Computed values

Formula, Method, Band-edge frequency ratio f_upper/f_lower of the first phononic bandgap calculated with r2SCAN (1 if no gap exists), r2SCAN-calculated energy of zero-point motion [meV atom⁻¹], "S_vib(298 K, r2SCAN) [J/(mol K)]", experiment
orthorhombic RuTe2, "r2SCAN+rVV10, harmonic", 1, 31.2, 97.2, "RuTe2 (Pa-3): standard entropy 94.95 J/(mol K) (powder, 298.15 K, adiabatic calorimetry)"